Compound & Space group & Functional & Result & expt. \\
\hline
Mg4Fe3O7 & R-3m & r²SCAN+rVV10 & volumetric mass density 4.76 g/cm^3; formation energy with respect to competing phases 91 meV atom⁻¹; cohesive energy of the solid 5.27 eV/atom; D(E_F) 0.24 per eV per atom & - \\
ε-TiH2 & I4/mmm & PBEsol & c-axis resistivity scaling figure of merit (ρ_0λ) 14.30 10⁻¹⁶ Ω m² & - \\
rock-salt scandium nitride & - & r²SCAN & average volume per atom 11.4 Å³/atom & volume = 10.94 Å³/atom (diffraction) \\
SrIn2P2 & P6_3/mmc & r²SCAN & highest zone-centre vibrational wavenumber excluding the longitudinal-optical (LO) shift 285 cm^-1; frequency of the lowest-lying optical mode 37 cm^-1; frequency of Sr vibrating in phase with its periodic images 116 cm^-1 & - \\